Simulation summary

Formula & Space group & System & Theory & Result & experiment \\
\hline
CdIn2SiO6 & #146 & - & PBEsol & C33 218.6 GPa; C44 48.62 GPa; isotropic Poisson ratio (VRH) 0.336; longitudinal sound velocity vl (polycrystalline) 6.063 km/s; polycrystalline transverse sound velocity 3.012 km/s; Debye temperature from elastic wave velocities 446.6 K & - \\
NbN (niobium nitride) & #225 & - & revPBE & C33 643 GPa; C44 72.0 GPa; C66 72.0 GPa & C44 = 117 GPa (295 K, neutron scattering) \\
chalcopyrite silver gallium selenide & #122 & - & B3LYP & C33 60.5 GPa; C44 26.2 GPa; C66 26.7 GPa & C33 = 70.7 GPa (inelastic neutron scattering), C44 = 21.2 GPa (inelastic neutron scattering), C66 = 24.7 GPa (inelastic neutron scattering) \\
rutile titanium dioxide & #136 & - & r²SCAN0 & C33 569 GPa; C44 141 GPa; C66 258 GPa & C33 = 484 GPa (single crystal, 300 K), C44 = 124 GPa, C66 = 194.77 GPa (rutile, single crystal, 298 K) \\
β-brass (CuZn) & Pm-3m & - & rVV10 & C33 121 GPa; C44 81.2 GPa; C66 81.2 GPa & C44 = 82.2 GPa (beta-brass, single crystal, 298 K, ultrasonic pulsing) \\
SrNiBr6 & R-3 & - & PBEsol & C33 43.19 GPa; C44 8.83 GPa; isotropic Poisson ratio (VRH) 0.419; longitudinal sound velocity vl (polycrystalline) 2.794 km/s; polycrystalline transverse sound velocity 1.042 km/s; Debye temperature from elastic wave velocities 116.4 K & - \\
CsCrSe2 & #166 & - & PBEsol & C33 91.41 GPa; C44 29.79 GPa; maximum atom-resolved spin moment 3.007 μB; E_MCA (positive: easy axis, negative: easy plane) 0.011 meV per atom; K_MCA (> 0 for an easy axis) 0.071 MJ/m³; local orbital moment on the most magnetic species 0.000 μB & - \\
antifluorite diberyllium boride & - & - & HSE06 & C33 257 GPa; C44 135 GPa; C66 135 GPa & - \\
Lu2AsTe & #194 & with the lattice vectors of Sc2AsTe & PBEsol & C33 182.4 GPa; C44 106.6 GPa; isotropic Poisson ratio (VRH) 0.273; longitudinal sound velocity vl (polycrystalline) 4.392 km/s; polycrystalline transverse sound velocity 2.456 km/s; Debye temperature from elastic wave velocities 290.5 K & - \\
Sr4ZnCdPb4O2S12 & #81 & - & HSE12s & C33 76.08 GPa; C44 15.56 GPa; isotropic Poisson ratio (VRH) 0.298; longitudinal sound velocity vl (polycrystalline) 3.712 km/s; polycrystalline transverse sound velocity 1.990 km/s; Debye temperature from elastic wave velocities 222.5 K & - \\
vanadium aluminum carbide MAX phase & #194 & - & B3LYP & C33 321 GPa; C44 147 GPa; C66 141 GPa & - \\
GaSb (gallium antimonide) & - & - & r²SCAN0 & C33 95.7 GPa; C44 49.7 GPa; C66 49.7 GPa & C44 = 43.22 GPa (single crystal, 300 K) \\